Computed values

1. MgO (magnesia) in Fm-3m, Na–vacancy defect pair (Na(Mg)–V(Mg)): r²SCAN lowest total energy found for defects 4.21 Å apart minus that of the nearest pair in the -3 charge state 0.04 eV
2. PtTe4 in R-3m: r2SCAN+rVV10 ρ 8.76 g/cm3, formation energy with respect to competing phases 142 meV per atom, energy of cohesion 3.34 eV/atom, N(E_F) 0.62 per eV per atom
3. Co2AgSn4 in R-3m: r²SCAN lattice parameter along the a axis 4.172 Å, lattice parameter c 27.23 Å, ρ 8.503 g/cm3, average nearest-neighbor distance 2.618 Å
4. C2H7NO2S in P2_1/c: r2SCAN+rVV10 effective hole mass parallel to b 1.8 m₀, effective mass of holes at 12° to the a-axis 7.9 m₀, m_h at 12° to the (001) plane normal 32 m₀
5. delafossite copper gallium oxide: r²SCAN calculated smallest direct band-gap energy E_g,dir 2.19 eV; vs lab value: CuGaO2 (Pna21): band gap = 1.47 eV (powder, diffuse reflectance absorption edge)
6. BaAmCl6 in R-3: HSE06 calculated smallest direct band-gap energy E_g,dir 1.86 eV
7. NbCrN in P4/nmm, -2% uniaxial strain along [001]: r²SCAN lowest optical-branch frequency at the BZ center (negative for an imaginary mode) 142.9 cm^-1
8. KFe2Al3Si2O10(OH)2 in P1: HSE06 maximum absolute local magnetic moment on Fe (atomic-sphere integration) 3.48 μ_B
9. La3ScO in Pm-3m: r2SCAN+rVV10 mean net atomic charge of La from Bader analysis 0.48 e, mean net atomic charge of Sc from Bader analysis 0.03 e, mean net atomic charge of O from Bader analysis -1.46 e
10. TcBe8Al3 in P3m1: r²SCAN electric field gradient V_zz at Tc 5.13 ×10²¹ V/m², Tc quadrupolar asymmetry parameter η_Q 0.00, absolute value of the nuclear quadrupole coupling constant of technetium 16.0 MHz, highest NQR transition frequency for Tc 2.67 MHz
11. CaCePa2O8 in I-4m2: r²SCAN elastic stiffness constant C11 367 GPa, elastic stiffness constant C12 104 GPa, elastic stiffness constant C13 106 GPa, elastic stiffness constant C33 395 GPa, elastic stiffness constant C44 54.7 GPa, elastic stiffness constant C66 46.9 GPa
12. TaTiSi in I4/mmm: r²SCAN electronic DOS in a window of about ±0.2 eV centered on the Fermi energy 0.547 states/eV per atom
13. ReNCl4 (rhenium nitride tetrachloride) in I4: r2SCAN+rVV10 phonon contribution to the Helmholtz free energy (T = 50 K) 46 meV per atom, phonon contribution to the Helmholtz free energy (T = 100 K) 42 meV per atom, phonon contribution to the Helmholtz free energy (T = 200 K) 24 meV per atom, phonon contribution to the Helmholtz free energy (T = 298 K) -3 meV per atom, phonon contribution to the Helmholtz free energy (T = 600 K) -128 meV per atom, phonon contribution to the Helmholtz free energy (T = 1000 K) -349 meV per atom
14. V16Cd8C11 in P2/m: r²SCAN volume 12.3 Å3/atom
15. Rb2CdZn2GeTe6 in P2_12_12_1: r²SCAN volume 34.6 Å3/atom
16. Co(0001)–1L-PbI2 interface: r2SCAN+rVV10 (remark: the sheet didn't stay whole) unrelaxed separation energy per unit area 1.12 J/m^2, vertical distance between the monolayer and the surface 2.51 Å, work function Φ of the contact 4.92 eV, vacuum level shift on adding the 2D layer -0.397 eV
17. PdGaSb in P4_2/mmc: r²SCAN imaginary part of the interband dielectric function at 0.5 eV 36, imaginary part of the interband dielectric function at 0.75 eV 36, imaginary part of the interband dielectric function at 1 eV 32, imaginary part of the interband dielectric function at 1.25 eV 28, imaginary part of the interband dielectric function at 1.5 eV 32, imaginary part of the interband dielectric function at 2 eV 19
18. Mn2ScO6 in P-31m: r2SCAN+U Mn-3d N(E_F) per eV per Mn atom 0.46, Sc-3d N(E_F) per eV per Sc atom 0.091, O-2p N(E_F) per eV per O atom 1.02
19. Ba3GaAs3 in Pnma: r2SCAN+rVV10 shifted to the HSE06 gap calculated absorption edge offset above E_g 0.13 eV, direct absorption onset at α = 10 μm⁻¹ 2.00 eV, direct absorption coefficient at 589 nm 13 per μm, ideal PCE at 0.5 μm absorber thickness (direct transitions only) 29.2 %
20. CaGeO3 in P-1, F on O's site, site 2i at 0.36 0.88 0.62, in the growth that favours it most: r2SCAN with HSE06 band edges formation energy in the +1 charge state with the Fermi level at the valence band maximum -2.18 eV, formation energy in the 0 charge state with the Fermi level at the valence band maximum 2.01 eV, formation energy in the -1 charge state with the Fermi level at the valence band maximum 5.25 eV
21. Ca2AgGa in Fm-3m: HSE06 incompressibility 38 GPa
22. YAu2InGa in P4/nmm: r²SCAN bare Drude plasma energy 5.65 eV, lowest plasmon excitation energy 11.74 eV, plasmonic quality factor −ε_1/ε_2 at 633 nm 0.24, opaque-surface solar absorptance α_sol 38 %, T_lum (film thickness 10 nm) 32 %, width of the hyperbolic frequency range 0.00 eV
23. LaAgInGa2 in Imm2: r²SCAN E_f -0.52 eV/atom
24. ScIr6Ga5 in Immm: r²SCAN density of states at the Fermi energy including spin-orbit interaction 0.27 per eV per atom
25. Ti4CoBi2 in I4/mcm: r²SCAN phonon contribution to the Helmholtz free energy (T = 50 K) 29 meV per atom, phonon contribution to the Helmholtz free energy (T = 100 K) 25 meV per atom, phonon contribution to the Helmholtz free energy (T = 200 K) 4 meV per atom, phonon contribution to the Helmholtz free energy (T = 298 K) -27 meV per atom, phonon contribution to the Helmholtz free energy (T = 600 K) -167 meV per atom, phonon contribution to the Helmholtz free energy (T = 1000 K) -411 meV per atom
26. C9H6F3NOS in P21: r2SCAN+rVV10 elastic stiffness constant C46 -2.0 GPa
27. RuAl7 in Cmmm: PET-MAD-S 1.6 (machine-learned potential) volume 14.9 Å3/atom
28. TiPdAu in I4mm, -1.5% biaxial strain in the (110) plane, other dimensions held: r²SCAN electronic DOS in a window of about ±0.2 eV centered on the Fermi energy 0.448 states/eV per atom, mean magnitude of the group velocity on the Fermi surface 4.147 10⁵ m/s, strain-induced change in total energy 10.31 meV per atom, mean in-plane stress (negative in compression) -7.247 GPa
29. Hf3ZrO8 in P2: r²SCAN E_f -3.76 eV/atom
30. Ti7Mo6 in R-3m, +1.5% biaxial strain in the (0001) plane, other dimensions held: OFR2 electronic DOS in a window of about ±0.4 eV centered on the Fermi energy 1.178 states/eV per atom
31. NaZnZr2F11 in C2/m: r²SCAN volume 14.2 Å3/atom; vs lab value: volume = 13.96 Å³/atom (293 K, diffraction)
32. Cs2UO2(NO3)4 in P21/c: HSE06 calculated energy band gap 4.04 eV